First-principles data

According to r2SCAN+rVV10, holmium monobismuthide (No. 225) has an average QTAIM atomic volume of Ho of 18.3 Å^3 and an average QTAIM atomic volume of Bi of 42.4 Å^3.
At the r2SCAN with HSE06 band edges level, a Ga vacancy (VGa) in GaGeO<sub>3</sub> (No. 162) (under the most favorable growth conditions for the defect) shows an E<sub>f</sub>(q = -2, E<sub>F</sub> = E<sub>VBM</sub>) of 10.84 eV and an E<sub>f</sub>(q = -3, E<sub>F</sub> = E<sub>VBM</sub>) of 13.35 eV.
At the r2SCAN level, double perovskite IrLuBa<sub>2</sub>O<sub>6</sub> shows a CIE L* of 54, an a* value of -10, a b* value of -2 and a C*<sub>ab</sub> of 10.
According to r2SCAN+rVV10, VLiRb<sub>2</sub>S<sub>4</sub> (No. 70) has an average volume per atom of 27 Å³ per atom. When VLiRb2S4 (Fddd) is measured, the volume is 27.53 Å³/atom (diffraction).
At the r2SCAN+rVV10 level, Li2SrSnSe4 (I-42m) shows a calculated direct band gap of 2.05 eV and a calculated band gap with SOC of 2.05 eV.
According to PBEsol+DMFT, Ni<sub>3</sub>Cu<sub>3</sub>Li<sub>2</sub> (No. 69) has a calculated bandgap energy of 0.0 eV.
According to HSE06, the B-Bi pair (BSi–BiSi) in elemental silicon has a spin magnetic moment in the 0 charge state of 0 Bohr magnetons.
At the r2SCAN+rVV10 level, W2Sn3S2Se8 (P3m1) shows a calculated bandgap energy of 0.0 eV.
At the r2SCAN level, Al<sub>7</sub>Ag<sub>2</sub>Y<sub>2</sub>Ca (No. 166) shows a R(450 nm) of 58 %, a R(550 nm) of 60 %, a R(633 nm) of 59 % and a R(650 nm) of 59 %.
According to r2SCAN+rVV10, glassy Al<sub>0.45</sub>Y<sub>0.24</sub>Si<sub>0.19</sub>Hf<sub>0.12</sub>O<sub>1.224</sub>N<sub>0.287</sub> (remark: a learned potential made the glass; this method failed its lab check; its conductivities tend to be low) has a thermal conductivity at 300 K from Allen-Feldman theory of 0.901 W m-1 K-1 and a coefficient of thermal diffusivity at 300 K of 0.397 mm²/s.
At the r2SCAN level, Ga<sub>2</sub>PdNi<sub>3</sub>La<sub>2</sub> (No. 156) shows a Bader partial charge averaged over La sites of 1.44 e, a Bader partial charge averaged over Ni sites of -0.59 e, a Bader partial charge averaged over Pd sites of -0.96 e and a Bader partial charge averaged over Ga sites of -0.07 e.
According to HSE06 with spin-orbit coupling where it matters, at 300 K, La<sub>2</sub>Ba<sub>2</sub>O<sub>5</sub> (No. 62) has a HSE06 electron DOS mass of 0.52 m₀.
According to r2SCAN, LiIrSe₂ (#166) (ε_biax = -3% in the (112̄0) plane) (remark: doubtful) has a mean electronic dielectric constant ε<sub>∞</sub> of 11.75 and a long-wavelength refractive index n<sub>∞</sub> averaged over polarisation directions of 3.428.
At the r2SCAN+U level, the Mn–Si antisite pair in manganese(II) metasilicate (No. 14) (charge: 0) shows a site-exchange energy for two neighboring atoms of 2.28 eV.
According to r2SCAN+rVV10, amorphous Al40Zn34In26 oxide (remark: a learned potential made the glass) has an electronic contribution to the dielectric constant of 3.61 and a static permittivity ε<sub>s</sub> of 12.0.
According to r2SCAN with HSE06 band edges, an As vacancy (VAs) in zinc pyroarsenate (No. 15) (Wyckoff position 8f (0.1, 0.0, 0.31), at the chemical potential limit most favorable to the defect) has a defect formation energy at mid-gap of 6.03 eV.
According to PBEsol, Cu<sub>3</sub>MgO<sub>4</sub> (No. 65) (remark: doubtful) has a highest phonon frequency at q = 0 for the cell used in the calculation of 567.1 cm-1.
At the r2SCAN level, the (010) surface of LaBN2 (P-1) (ending in N over N and La2B2N, from the bulk band edges) shows a surface ionization energy of 4.5 eV.
According to r2SCAN, Bi<sub>6</sub>Ca<sub>5</sub>O<sub>8</sub>Cl<sub>12</sub> (No. 71) has an electric field gradient V<sub>zz</sub> at O of -4.98 ×10²¹ V/m², an asymmetry parameter of the electric field gradient at O of 0.37, a size of the O NMR quadrupolar coupling C<sub>Q</sub> of 3.08 MHz and a highest O NQR frequency of 0.902 MHz.
According to r2SCAN, Na2AgPaS4 (P2/m) has a normalized first moment of the occupied S 3p projected density of states about the VBM of -2.70 eV.
At the r2SCAN+rVV10 level, MoN(10-10)/NbPd<sub>3</sub>(001) shows a W<sub>sep</sub> of 4.64 J/m² and a shortest interfacial contact distance of 1.97 Å.
At the r2SCAN level, GaPdNb<sub>2</sub> (No. 123) shows an intraband plasma frequency of 5.85 eV, a root mean square (RMS) electron velocity on the Fermi surface of 5.83 ×10⁵ m/s, a figure of merit ρ<sub>0λ</sub> of 9.23 ×10⁻¹⁶ Ω m², an ω<sub>p</sub>,min of 4.80 eV, a maximum plasma frequency of 6.31 eV and an electrical resistivity times electron mean free path (ρ·λ) for transport along the best axis of 7.95 ×10⁻¹⁶ Ω m².
At the r2SCAN+rVV10 with HSE06 band edges level, CsAgO(100)/hexagonal GaN(10-10), fit 2 shows a valence-band offset (CsAgO minus GaN) of 0.920 eV and a conduction-band offset (CsAgO minus GaN) of 0.454 eV.
At the r2SCAN level, Al3O4 (P63/mmc) shows a ΔE<sub>f</sub> of -3.0 eV per atom.